Calculated properties

TaTi3N4 (Pm-3m, No. 221) by r²SCAN → mean Ti Bader volume 7.9 Å^3, mean Ta Bader volume 10.3 Å^3, mean N Bader volume 11.1 Å^3
Au2Al2Se3S (C2) by r²SCAN → elastic tensor component C44 15.5 GPa, elastic tensor component C55 9.5 GPa, elastic tensor component C66 32.4 GPa, elastic tensor component C15 -1.7 GPa, elastic tensor component C25 7.0 GPa, elastic tensor component C35 3.2 GPa
LiVO4C (P21/c, No. 14) by r2SCAN+U → average net Bader charge per Li atom 0.92 e, average net Bader charge per V atom 1.94 e, average net Bader charge per C atom 2.35 e, average net Bader charge per O atom -1.30 e
AlLa6Sb2, slab cut parallel to the (10-10) plane, thickness t ≈ 7 Å (ordered-cell indices), Lu substitution at the outermost La sites by EV93 (remark: doubtful) → electronic density of states near the Fermi level (within about 0.2 eV) 1.611 states/eV per atom
ordered Ta0.75Nb0.25Al3 (Im-3m, No. 229) by r²SCAN → calculated E_g 0.00 eV
Cu3Pt4Ni (I4/mmm, No. 139) by r²SCAN → ΔE_f -0.15 eV atom⁻¹
Pnma PtGe(101) on P21/c ZnAs2(100) by r2SCAN+rVV10 with HSE06 band edges (remark: this method failed a lab check: a barrier's change between two metals on one substrate) → Φ_Bn 0.513 eV, Φ_Bp 0.367 eV
In4Pb3O12 (P-1, No. 2) by r2SCAN+rVV10 → ΔE_f -1.49 eV atom⁻¹
Co2Y2O5 (P42/m, No. 84) by PBEsol+DMFT → maximum PM-phase persistent d-shell moment 0.983 Bohr magnetons, maximum short-time (τ = 0) d-shell moment 1.542 Bohr magnetons, quasiparticle mass enhancement 1/Z 3.333
Mn6HfGe6 (P6/mmm, No. 191), (0001) slab by RPBE → hydrogen adsorption energy calculated with the RPBE functional 0.05 eV, nitrogen adsorption energy calculated with the RPBE functional -0.59 eV, RPBE adsorption energy difference E_ads(H) − E_ads(N) 0.64 eV
Ag4Sr3Sb4 (Immm, No. 71) by r2SCAN+rVV10 (remark: metallic, and in good metals electrons carry most of the heat) → ratio of bulk modulus to shear modulus 1.81, longitudinal speed of sound 3.80 km s⁻¹, v_t 2.14 km s⁻¹, mean acoustic wave velocity 2.38 km s⁻¹, Debye temperature 240 K, glass limit of κ_lat 0.51 W/(m·K)
gamma-cesium lead triiodide, under uniaxial strain of -0.8% in the [100] direction by PBEsol → calculated E_g 2.37 eV
PtGeSeS2 (C2/m), at 300 K by r2SCAN+rVV10 → 50% thermal conductivity accumulation frequency 57 cm^-1, 90% thermal conductivity accumulation frequency 113 cm^-1
Al5Rh4Ru (P4/mmm, No. 123) by PBEsol → minimum optical phonon frequency ω_min at the Γ point (imaginary modes negative) 80.92 cm^-1, ρ_ph(300 K) in the ab plane 5.530 micro-ohm cm, phonon-induced electrical resistivity in the c direction at 300 K 5.161 micro-ohm cm, electron-phonon coupling constant λ 0.104, electron mean free path at 300 K 44.94 nm
Cu2CoO3 (Pmmn) by r2SCAN+U → V/N 10.1 A^3/atom; vs observed: volume = 9.98 Å³/atom (diffraction)
SrSnHgO2I2 (Cm) by MACE-MPA-0 (machine-learned potential) → ΔE_f -1.40 eV atom⁻¹